Computed values

fluorite-type SrCl2, under 1 GPa pressure; PET-OMAD-S (machine-learned potential); shear modulus (Hill average): 15.82 GPa; Young's modulus (Hill average): 42.15 GPa; elastic constant C11: 77.73 GPa; elastic constant C12: 23.82 GPa; elastic constant C44: 10.91 GPa; Poisson's ratio (Hill average): 0.332 [experimental value: SrCl2 (Fm-3m) at ambient pressure: C11 70.2 GPa, C12 16.4 GPa, C44 9.72 GPa; SrCl2 (fluorite, Fm-3m) at ambient pressure: shear modulus 16.1 GPa, Poisson's ratio 0.328 (300 K, Hill average from single-crystal constants, resonance)]
Sr3EuO4 (Pm-3m); DFT-r2SCAN; density: 5.86 g/cm³; energy above competing phases: 19 meV/atom; cohesive energy: 5.34 eV/atom; states at Fermi level: 0.13 per eV per atom
tetragonal tantalum hafnium carbide TaHfC2 (P4/mmm); PET-MAD-S 1.6 (machine-learned potential); lowest optical phonon at the zone centre (negative if imaginary): 125.8 cm⁻¹
trigonal Pb3S2Se (P-3m1), (11-20)-oriented surface, 8.6-Å-thick slab; PET-MAD-S 1.6 (machine-learned potential); surface energy: 0.28 J/m²
tetragonal lithium aluminum telluride LiAlTe2 (I-42d); r2SCAN+rVV10; change of the mean refractive index with pressure: 14.48 10⁻³ per GPa; largest stress-optic coefficient: 40.78 per TPa; largest acousto-optic figure of merit for longitudinal sound: 11.6 10⁻¹⁵ s³/kg; largest Brillouin figure n⁷p²/ρv: 297.2 10⁻⁹ m² s/kg
4H-BaGeO3; DFT-r2SCAN; density: 6.70 g/cm³; energy above competing phases: 109 meV/atom; cohesive energy: 5.28 eV/atom [experimental value: BaGeO3 (hexagonal): density 4.73 g/cm³]
trigonal lanthanum aluminum germanide LaAl2Ge2 (P-3m1); DFT-PBEsol; volume: 22.0 Å³ per atom [experimental value: volume 22.43 Å³/atom (diffraction)]
tetragonal Zn2SeTe (P-4m2), under 6 GPa pressure; DFT-PBEsol; lowest optical phonon at the zone centre (negative if imaginary): 50.62 cm⁻¹; mean lattice thermal conductivity at 300 K: 10.75 W/(m K); lattice thermal conductivity across the c axis at 300 K: 11.11 W/(m K); lattice thermal conductivity along the c axis at 300 K: 10.02 W/(m K); mean lattice thermal conductivity at 300 K with a single isotope of each element: 11.18 W/(m K)
Hf2Ti4CN (Immm); DFT-r2SCAN; energy above competing phases: 38 meV/atom; states at Fermi level: 0.61 per eV per atom
trigonal hafnium molybdenum carbide HfMoC (P3m1); PET-MAD-S 1.6 (machine-learned potential); lowest optical phonon at the zone centre (negative if imaginary): 116.1 cm⁻¹
tetragonal cesium niobium nitride CsNbN2 (I-42d); DFT-r2SCAN; energy of formation: -1.01 eV per atom
rhombohedral Rb3Pd8Tl4 intermetallic (R-3m), nonmagnetic calculation; DFT-r2SCAN; energy of formation: -0.08 eV per atom